Q: What does r2SCAN, harmonic give for indium mononitride (InN)?
A: The vibrational entropy at 298 K by r2SCAN is 45.2 J/(mol K), the lowest phonon among the waves that double the cell (negative if imaginary) by r2SCAN is 66 cm⁻¹, the highest phonon at Γ without the LO shift by r2SCAN is 573 cm⁻¹, the mean phonon frequency by r2SCAN is 331 cm⁻¹, the zero-point energy by r2SCAN is 61.5 meV per atom and the most imaginary phonon (negative, or 0 if there is none) by r2SCAN is 0 cm⁻¹.
Measurements on it find a standard entropy of 43.5 J/(mol K) (hexagonal, 298 K). Measurements on InN (F-43m) find a highest zone-centre phonon of 457 cm⁻¹ (film, Raman scattering).

Task: estimate the PET-OMAD-S (machine-learned potential) result for Ta [Im-3m].
Answer: mean linear thermal expansion coefficient at 300 K 7.743 10⁻⁶/K, mean Grüneisen parameter at 300 K 1.801, heat capacity at constant pressure at 300 K 24.64 J/(mol K) and entropy at 298.15 K 43.13 J/(mol K)
Experiment gives it a linear thermal expansion coefficient of 6.6 10⁻⁶/K (bcc), a Grüneisen parameter of 1.75 (293 K, from expansion), a heat capacity of 25 J/(mol K) (293 K, listed as c_v) and a standard entropy of 41.5 J/(mol K) (298.15 K, evaluated compilation).

Task: estimate the PBEsol, quasi-harmonic to first order, at constant pressure, with the electrons' part, if any result for CrB-type AlHf [Cmcm].
Answer: heat capacity at constant pressure at 300 K by PBEsol 47.0 J/(mol K)

Task: estimate the PET-OMAD-S (machine-learned potential) result for NaYS2 [R-3m].
Answer: mean linear thermal expansion coefficient at 300 K 24.00 10⁻⁶/K, mean Grüneisen parameter at 300 K 1.981, heat capacity at constant pressure at 300 K 97.04 J/(mol K) and entropy at 298.15 K 123.32 J/(mol K)

Task: estimate the PBEsol, quasi-harmonic to first order, at constant pressure, with the electrons' part, if any result for Tb2GeTe [R-3m].
Answer: heat capacity at constant pressure at 300 K by PBEsol 98.8 J/(mol K)

Task: estimate the PBEsol, harmonic, at constant volume result for thorium monotelluride (ThTe) [Pm-3m].
Answer: harmonic heat capacity at 298 K by PBEsol 48.8 J/(mol K)

Task: estimate the harmonic phonons (r2SCAN+U, with PBEsol+U's Born charges) result for VLiO2 [I41/amd].
Answer: ratio of the lowest phonon gap's upper edge to its lower (1 if there is no gap) by r2SCAN+U 1, zero-point energy by r2SCAN+U 70.9 meV per atom, vibrational entropy at 298 K by r2SCAN+U 60.8 J/(mol K) and harmonic heat capacity at 298 K by r2SCAN+U 74.8 J/(mol K)

Q: What does r2SCAN, harmonic give for GaAl3As4O16 [I-4]?
A: The ratio of the lowest phonon gap's upper edge to its lower (1 if there is no gap) by r2SCAN is 1.06, the zero-point energy by r2SCAN is 84.6 meV per atom and the vibrational entropy at 298 K by r2SCAN is 437 J/(mol K).

Q: What does GGA-PBEsol give for SnHf3O8 [Immm]?
A: The mean linear thermal expansion coefficient at 300 K is 2.684 10⁻⁶/K, the mean Grüneisen parameter at 300 K is 0.671, the heat capacity at constant pressure at 300 K is 231.0 J/(mol K) and the entropy at 298.15 K is 239.2 J/(mol K).
Experiment gives SnHf3O8 (alloy, Pbcn) a linear thermal expansion coefficient of 4 10⁻⁶/K (303 to 1073 K, approximate mean over 30 to 800 degC).

Q: What does a learned potential, quasi-harmonic to first order, at constant pressure, on a structure that the potential relaxed and DFT didn't give for Zr3Ta2Al3B [P63/mcm]?
A: The heat capacity at constant pressure at 300 K by a learned potential is 200.7 J/(mol K).

Q: What does PET-OMAD-S (machine-learned potential) give for Cd2CaAs2 [P-3m1]?
A: The lowest optical phonon at the zone centre (negative if imaginary) is 64.18 cm⁻¹, the mean linear thermal expansion coefficient at 300 K is 15.40 10⁻⁶/K, the thermal expansion coefficient across the c axis at 300 K is 12.12 10⁻⁶/K, the thermal expansion coefficient along the c axis at 300 K is 21.96 10⁻⁶/K, the mean Grüneisen parameter at 300 K is 1.425 and the heat capacity at constant pressure at 300 K is 122.80 J/(mol K).

Q: What does a learned potential, harmonic, on a structure that the potential relaxed and DFT didn't give for pyrite-type platinic oxide (PtO2)?
A: The ratio of the lowest phonon gap's upper edge to its lower (1 if there is no gap) by a learned potential is 1.71, the zero-point energy by a learned potential is 81.2 meV per atom and the vibrational entropy at 298 K by a learned potential is 49.2 J/(mol K).

Q: What does r2SCAN+rVV10, harmonic give for elemental phosphorus (P) [R-3m]?
A: The ratio of the lowest phonon gap's upper edge to its lower (1 if there is no gap) by r2SCAN is 1, the zero-point energy by r2SCAN is 48.1 meV per atom, the vibrational entropy at 298 K by r2SCAN is 23.0 J/(mol K) and the harmonic heat capacity at 298 K by r2SCAN is 21.7 J/(mol K).
In the lab, P (red, triclinic) shows a standard entropy of 22.8 J/(mol K) (298.15 K). In the lab, P (α, white, I-43m) shows a heat capacity of 23.84 J/(mol K) (298.15 K).

Task: estimate the PBEsol, harmonic result for lutetium oxide fluoride (LuOF) [R-3m].
Answer: ratio of the lowest phonon gap's upper edge to its lower (1 if there is no gap) by PBEsol 1, zero-point energy by PBEsol 53.4 meV per atom and vibrational entropy at 298 K by PBEsol 70.8 J/(mol K)

Task: estimate the PET-OMAD-S (machine-learned potential) result for Ga3P2N [P3m1].
Answer: entropy at 298.15 K 150.66 J/(mol K)

Q: What does r2SCAN+rVV10, harmonic, at constant volume give for Pt2PdCl6 [C2/m]?
A: The harmonic heat capacity at 298 K by r2SCAN is 204.3 J/(mol K).

Q: What does GGA-PBEsol give for CuAl3 [P4/mmm]?
A: The entropy at 298.15 K is 114.08 J/(mol K).

Task: estimate the PBEsol, quasi-harmonic to first order, at constant pressure, with the electrons' part, if any result for Ga7Zn4Ca3 [Immm].
Answer: heat capacity at constant pressure at 300 K by PBEsol 351 J/(mol K)

Task: estimate the PBEsol, harmonic, at constant volume result for CsCdSb [P63/mmc] (element: Cs).
Answer: harmonic heat capacity at 298 K by PBEsol 73.8 J/(mol K)

Q: What does r2SCAN, quasi-harmonic to first order, at constant pressure give for IrZrSb [F-43m]?
A: The heat capacity at constant pressure at 300 K by r2SCAN is 71.7 J/(mol K).

Task: estimate the PET-OMAD-S (machine-learned potential) result for CuInTe2 [I-42d].
Answer: mean linear thermal expansion coefficient at 300 K 7.559 10⁻⁶/K, mean Grüneisen parameter at 300 K 0.815, heat capacity at constant pressure at 300 K 97.24 J/(mol K) and entropy at 298.15 K 175.88 J/(mol K)
In experiments on CuInTe2 (I-42d), the linear thermal expansion coefficient is 8.6 10⁻⁶/K (300 K, quoted from Petrov and Shtrum) and the standard entropy is 180.8 J/(mol K) (298 K, integrated from measured Cp, low-temperature calorimetry).

Q: What does GGA-PBEsol give for SrBa3 [Fm-3m]?
A: The mean linear thermal expansion coefficient at 300 K is 19.95 10⁻⁶/K, the mean Grüneisen parameter at 300 K is 0.789, the heat capacity at constant pressure at 300 K is 104.56 J/(mol K) and the entropy at 298.15 K is 243.36 J/(mol K).

Task: estimate the GGA-PBEsol result for B2 cobalt monoaluminide (CoAl).
Answer: mean linear thermal expansion coefficient at 300 K 9.074 10⁻⁶/K, mean Grüneisen parameter at 300 K 1.666, heat capacity at constant pressure at 300 K 43.84 J/(mol K) and entropy at 298.15 K 41.98 J/(mol K)
When it is measured, the standard entropy is 54.4 J/(mol K) (cubic, 298 K).

Task: estimate the GGA-PBEsol result for antiperovskite PbSr3O [Pm-3m].
Answer: mean linear thermal expansion coefficient at 300 K 16.20 10⁻⁶/K, mean Grüneisen parameter at 300 K 1.530, heat capacity at constant pressure at 300 K 121.75 J/(mol K) and entropy at 298.15 K 204.25 J/(mol K)